Simulation summary

Task: estimate the HSE06 result for rhombohedral ordered Mg0.8Hg0.2S (R3m).
Answer: theoretical energy band gap 2.28 eV

Task: estimate the MS2 result for CsRbLi4BiSb (Pmm2) (at 8 GPa).
Answer: theoretical energy band gap 1.14 eV

Task: estimate the optB88-vdW result for tetragonal ordered Ge0.75Sn0.25 (P-4m2).
Answer: theoretical energy band gap 0.00 eV

Task: estimate the WC result for monoclinic SnPbGe3Si3 (Pm).
Answer: theoretical energy band gap 0.00 eV

Q: What does HSE06 give for Ca2MnNi2 (C2/m)?
A: The theoretical energy band gap is 0.00 eV.

Task: estimate the HSE06+D3(BJ) result for C8H18N4O6 (P21/c) (at 2 GPa).
Answer: theoretical energy band gap 5.06 eV

Task: estimate the r²SCAN result for B2 YbZn.
Answer: theoretical energy band gap 0.00 eV

Q: What does HSE06 give for monoclinic TlSrTiCl6 (Cc)?
A: The theoretical energy band gap is 2.62 eV.

Task: estimate the HSE06 result for monoclinic CuNiZrTe3 (C2/m).
Answer: theoretical energy band gap 0.00 eV

Q: What does PBEsol0 give for orthorhombic CTe2 (Pbcn) (under an applied pressure of 1 GPa)?
A: The theoretical energy band gap is 1.58 eV.

Q: What does HSE06 give for rhombohedral Ge6HfSe8 (R-3)?
A: The theoretical energy band gap is 1.64 eV.

Q: What does an optimally tuned hybrid with spin-orbit coupling give for MoB2S4 (P-6)?
A: The theoretical energy band gap is 2.39 eV.

Q: What does HSE06 give for Ag3Cu2F7 (I4/mmm)?
A: The theoretical energy band gap is 2.18 eV.

Task: estimate the HSE06 result for tetragonal LiAlSe2 (I-42d).
Answer: theoretical energy band gap 4.00 eV
In the lab, LiAlSe2 (Pna21) shows a band gap of 3.6 eV (powder, optical band gap).

Task: estimate the HSE06 result for orthorhombic RbSrRhF6 (Imma).
Answer: theoretical energy band gap 3.36 eV

Q: What does HSE06 give for triclinic C5H9N2NaO6 (P-1)?
A: The theoretical energy band gap is 2.96 eV.